[MACE-MPA-0 (machine-learned potential)] W2CoNiSi2 (space group R-3m, #166): volume = 14.7 Å³ per atom
[vdW-DF2] HgInBr (space group F-43m, #216): volume = 41.4 Å³ per atom
[DFT-r2SCAN] ZnAlN (space group P3m1, #156): volume = 12.7 Å³ per atom
[Stillinger-Weber (force field)] ZnS (space group P3m1, #156), (11-20)-plane biaxial strain: -2.4%: volume = 19.4 Å³ per atom [lab value: unstrained ZnS (16-layer polytype, P63mc): volume 19.78 Å³/atom (diffraction)]
[DFT-r2SCAN] Ca3Au4Ga7 (space group C2/m, #12): volume = 19.6 Å³ per atom
[DFT-r2SCAN] Cs5TlPb8 (space group R-3m, #166): volume = 44.9 Å³ per atom
[r2SCAN+rVV10] tetradymite Bi2Te2S: volume = 32.0 Å³ per atom [lab value: volume 32.29 Å³/atom (diffraction)]
[rVV10] Mg3Al2Si3O12 (space group Ia-3d): volume = 9.7 Å³ per atom [lab value: volume 9.40 Å³/atom (diffraction)]
[PET-MAD-S 1.6 (machine-learned potential)] Li2Cu2TiS4 (space group I-42m, #121): volume = 18.9 Å³ per atom
[PET-OMat-S (machine-learned potential)] ordered CdS0.5Se0.5 (space group R3m, #160), (0001)-plane biaxial strain: -1.5%: volume = 27.5 Å³ per atom
[DFT-r2SCAN] VMnRh6 (space group P4/mmm, #123): volume = 13.6 Å³ per atom
[r2SCAN+D3(BJ)] Na3Sr3P2Sb (space group P-62m): volume = 26.7 Å³ per atom